{"formula": "MgAgAs-type hafnium nickel stannide", "case": "ε_biax = +3.6% in the (001) plane, all other strains zero", "xc": "DFT (PBEsol)", "mean NN distance [angstrom]": 2.676, "shortest center-to-vertex distance in the Ni coordination polyhedron [angstrom]": 2.676, "largest Ni–ligand distance in the first coordination shell [angstrom]": 2.676}
{"formula": "B2CTi2Zr", "sg": "Cmmm, No. 65", "xc": "r2SCAN meta-GGA", "E_form [eV per atom]": -0.92}
{"formula": "CaAl2Ge2", "sg": "P-3m1", "xc": "optB88-vdW", "N(E) within ~0.2 eV of E_F [states/eV per atom]": 0.096}
{"formula": "chalcopyrite magnesium silicon diphosphide", "sg": "I-42d, No. 122", "xc": "r2SCAN meta-GGA", "total magnetic moment per atom [Bohr magnetons per atom]": 0.00}
{"formula": "CaK2Te2", "sg": "Ibam, No. 72", "xc": "DFT (PBE)", "calculated density [g/cc]": 2.82, "E_compound − E_competing phases [meV atom⁻¹]": 62, "E_coh [eV per atom]": 2.92}
{"formula": "NaBF4 (sodium borofluoride)", "sg": "I41/a, No. 88", "xc": "DFT (PBE)", "mean atomic volume [Å³/atom]": 11.9, "lab value": "NaBF4 (Cmcm): volume 12.11 Å³/atom (diffraction)"}
{"formula": "PbCl2 (plumbous chloride)", "sg": "P42/mnm, No. 136", "xc": "r2SCAN meta-GGA", "E_form [eV per atom]": -1.35, "lab value": "PbCl2 (Pnma): formation enthalpy -359.5 kJ/mol (at 298 K)"}
{"formula": "BNi4P", "sg": "P4/mmm, No. 123", "xc": "r2SCAN meta-GGA", "calculated density [g/cc]": 7.29, "E_compound − E_competing phases [meV atom⁻¹]": 58, "E_coh [eV per atom]": 5.07, "density of states at the Fermi energy [per eV per atom]": 0.49}